Fe(SCN)₂ (ferrous thiocyanate) [C2/m] by r²SCAN+rVV10 => density ρ 2.49 g/cm3, decomposition energy ΔEd (compound minus competing phases) 365 meV atom⁻¹, cohesive energy 5.05 eV atom⁻¹
stannite-type Cu₂HgSiTe₄, substitutional palladium on the copper site, doped with 25% palladium by mBEEF => computed ε(lowest unoccupied) − ε(highest occupied) 0.000 eV
Sc₃Hf₂Al₃ [Immm] by DFT (r2SCAN) => Sc 3d PDOS per atom integrated over occupied states 1.9, occupied Sc 3d band center relative to the Fermi level -1.65 eV, Hf 5d PDOS per atom integrated over occupied states 3.1, occupied Hf 5d band center relative to the Fermi level -1.77 eV, Al 3p PDOS per atom integrated over occupied states 2.4, occupied Al 3p band center relative to the Fermi level -2.57 eV
Cu₂SnCl₆ [R3] by r²SCAN+rVV10 shifted to the HSE06 gap => refractive index perpendicular to the c axis at 589 nm 2.44, refractive index along the c axis at 589 nm 2.06
Rh₂CuB [Cmcm] by DFT (r2SCAN) => highest phonon energy ħω_max 76 meV
NaPO₃ (sodium metaphosphate) [P1̄], substitutional chlorine on the oxygen site, site multiplicity 2, Wyckoff letter i, coordinates 0.13, 0.73, 0.51 by r²SCAN with HSE06 band edges => zero-phonon line energy E_ZPL for capture of a hole by the defect with charge -1 4.28 eV, E_rel (h⁺ capture at q = -1) 1.83 eV, mean energy of the phonons coupled to hole capture by a centre of charge -1 65 meV, lower-bound estimate of the Huang–Rhys parameter S for hole trapping in charge state -1 28.1, classical energy barrier for hole capture by multiphonon emission at charge -1 0.82 eV, emission peak energy for radiative hole capture in charge state -1 2.45 eV
Bi₂Se₃ (dibismuth triselenide) [C2/m] by r²SCAN+rVV10 => effective mass of electrons at an angle of 20° to [101̄] 0.17 m0, electron effective mass along the b axis 0.24 m0, effective mass of electrons at an angle of 2° to [101] 0.73 m0; vs experiment: Bi2Se3 (rhombohedral tetradymite, R-3m): electron mass 0.12 m_e (single crystal, in the basal plane, Shubnikov-de Haas oscillations)
CaSeO4 [I41/a], (101) surface, ending in Ca over O, from the bulk band edges by hybrid DFT (HSE06) => valence band maximum below the vacuum level 7.70 eV
MgPd₉Sb₂ [P4/mmm] by DFT (r2SCAN) => free-carrier plasma frequency 2.30 eV, square root of the mean-square Fermi velocity 3.89 ×10⁵ m/s, ρ0λ product 40.1 ×10⁻¹⁶ Ω m², minimum plasma frequency 2.26 eV, maximum Drude plasma frequency 2.33 eV, ρ × λ (best axis) 38.5 ×10⁻¹⁶ Ω m²
CsEu₂F₈ [Cmmm] by hybrid DFT (HSE06) => computed band gap in one spin channel 8.99 eV
Li₂PtH₆ (lithium hexahydridoplatinate(IV)) [Fm3̄m], biaxially strained by +2.4% in the (001) plane by DFT (r2SCAN) => lowest ω_opt(Γ) (< 0 if imaginary) -110.7 1/cm, direction-averaged optical dielectric constant 3.760, mean long-wavelength refractive index 1.939, birefringence (ne − no) -0.001
OsSe₂Br₁₂ [C2/m] by r²SCAN+rVV10 => magnetic moment per atom 0.00 μ_B/atom
Ti₅W₄Al [P4/mmm] by hybrid DFT (HSE06) => electronic density of states near the Fermi level (within about 0.2 eV) 0.915 states/eV per atom
delafossite copper scandium oxide [R3̄m], electron trapped by its own lattice distortion by DFT (r2SCAN) (remark: no self-trapped carrier was found) => trapping energy 0.00 eV
Ba5YO6 [C2/m] by DFT (r2SCAN) => V/N 19.6 Å³ per atom
PrCdGa [P6̄2m] by DFT (r2SCAN) => resistivity × MFP, worst axis 190 ×10⁻¹⁶ Ω m²